Task: estimate the r²SCAN+U result for CrTiF6 (P-1).
Answer: Neel temperature 36 K, mean field temperature 56 K, Curie Weiss temperature 23 K, magnon bandwidth 36 meV, fastest magnon speed 2.4 km/s and slowest magnon speed 1.1 km/s

Q: What does DFT (r2SCAN) give for CuMnInSe₃ (#8)?
A: The Neel temperature is 33 K, the mean field temperature is 142 K, the Curie Weiss temperature is -162 K, the magnon bandwidth is 16 meV and the fastest magnon speed is 9.6 km/s.

Q: What does DFT (r2SCAN) give for V2Co2Pt (P4/mbm)?
A: The Neel temperature is 117 K, the mean field temperature is 192 K, the Curie Weiss temperature is 143 K and the magnon bandwidth is 208 meV.

Q: What does r²SCAN+U+rVV10 give for Cs₂NiO₂ (#139)?
A: The Neel temperature is 5.0 K, the mean field temperature is 11 K, the Curie Weiss temperature is -19 K, the magnon bandwidth is 4.0 meV and the fastest magnon speed is 2.6 km/s.

Task: estimate the r²SCAN+U result for BaCoF₅ (#19).
Answer: Neel temperature 19 K, mean field temperature 108 K and Curie Weiss temperature -111 K

Task: estimate the r²SCAN+U result for Zn2MnWO6 (P21/c).
Answer: Neel temperature 8.6 K, mean field temperature 12 K, Curie Weiss temperature -16 K, magnon bandwidth 1.4 meV, fastest magnon speed 0.93 km/s and slowest magnon speed 0.38 km/s

Task: estimate the r²SCAN+U result for KCu₂H₃P₂O₈F₂ (#12).
Answer: Neel temperature 2.0 K, mean field temperature 3.2 K, Curie Weiss temperature 0.83 K, magnon bandwidth 2.5 meV, fastest magnon speed 0.70 km/s and slowest magnon speed 0.11 km/s

Task: estimate the r²SCAN+U result for MnF2 (Pa-3).
Answer: Neel temperature 9.6 K, mean field temperature 27 K, Curie Weiss temperature -80 K and magnon bandwidth 5.5 meV
In experiments on MnF2 (body-centred tetragonal, P42/mnm), the Curie-Weiss temperature is -82 K. In experiments on MnF2 (rutile, P42/mnm), the Néel temperature is 68 K.

Task: estimate the r²SCAN+rVV10 result for Rb₂RuCl₄F₂ (#12).
Answer: Neel temperature 6.2 K, mean field temperature 8.5 K, Curie Weiss temperature -7.7 K, magnon bandwidth 2.3 meV, fastest magnon speed 1.7 km/s and slowest magnon speed 0.92 km/s

Q: What does r²SCAN+U give for Zn₂CoO₄ (#91)?
A: The Neel temperature is 14 K, the mean field temperature is 20 K, the Curie Weiss temperature is 1.2 K, the magnon bandwidth is 16 meV, the fastest magnon speed is 3.3 km/s and the slowest magnon speed is 2.3 km/s.

Q: What does r²SCAN+U give for CrSbO4 (I-4m2)?
A: The Neel temperature is 6.8 K, the mean field temperature is 17 K and the Curie Weiss temperature is 8.6 K.

Q: What does DFT (r2SCAN) give for Cs2NbF6 (P-3m1)?
A: The Neel temperature is 1.1 K, the mean field temperature is 3.5 K, the Curie Weiss temperature is -3.1 K, the magnon bandwidth is 1.9 meV, the fastest magnon speed is 1.3 km/s and the slowest magnon speed is 0.28 km/s.

Task: estimate the DFT (r2SCAN) result for PdAuF₆ (#14).
Answer: Neel temperature 14 K, mean field temperature 27 K, Curie Weiss temperature 17 K, magnon bandwidth 32 meV, fastest magnon speed 5.0 km/s and slowest magnon speed 1.2 km/s

Task: estimate the r²SCAN+rVV10 result for C₆H₁₄Mn₂N₂O₁₀P₂ (#14).
Answer: Neel temperature 12 K, mean field temperature 39 K, Curie Weiss temperature -50 K, magnon bandwidth 3.1 meV, fastest magnon speed 1.4 km/s and slowest magnon speed 0.72 km/s

Q: What does DFT (r2SCAN) give for SrNi₂Sn₂O₇ (#139)?
A: The Neel temperature is 147 K, the mean field temperature is 334 K, the Curie Weiss temperature is -298 K and the fastest magnon speed is 42 km/s.

Q: What does DFT (r2SCAN) give for NiRuRhIr (R3m)?
A: The Neel temperature is 137 K, the mean field temperature is 190 K, the Curie Weiss temperature is 157 K and the magnon bandwidth is 226 meV.

Task: estimate the r²SCAN+U+rVV10 result for Rb₃Mn₂I₂Br₅ (#139).
Answer: Neel temperature 46 K, mean field temperature 94 K, Curie Weiss temperature -130 K, magnon bandwidth 9.5 meV and fastest magnon speed 5.1 km/s

Task: estimate the DFT (r2SCAN) result for Sc2FeAl4Si2 (I4/mmm).
Answer: Neel temperature 249 K, mean field temperature 455 K, Curie Weiss temperature -217 K and magnon bandwidth 341 meV

Q: What does DFT (r2SCAN) give for calcium iron arsenide (#139)?
A: The Neel temperature is 247 K, the mean field temperature is 404 K, the Curie Weiss temperature is -784 K, the magnon bandwidth is 376 meV, the fastest magnon speed is 90 km/s and the slowest magnon speed is 44 km/s.
In experiments on CaFe2As2 (I4/mmm), the Néel temperature is 173 K (Fe sublattice ordering, undoped parent) and the highest magnon energy is 200 meV (roughly, in the slightly orthorhombic low-temperature phase, at 10 K, by inelastic neutron scattering, on co-aligned single crystals).

Q: What does DFT (r2SCAN) give for NaCrHfS₄ (#10)?
A: The Neel temperature is 50 K, the mean field temperature is 105 K, the Curie Weiss temperature is 35 K, the magnon bandwidth is 34 meV, the fastest magnon speed is 5.6 km/s and the slowest magnon speed is 0.93 km/s.

Q: What does r²SCAN+rVV10 give for MnH2C6O4S (C2/c)?
A: The Neel temperature is 24 K, the mean field temperature is 52 K, the Curie Weiss temperature is -8.0 K, the magnon bandwidth is 7.7 meV and the fastest magnon speed is 2.0 km/s.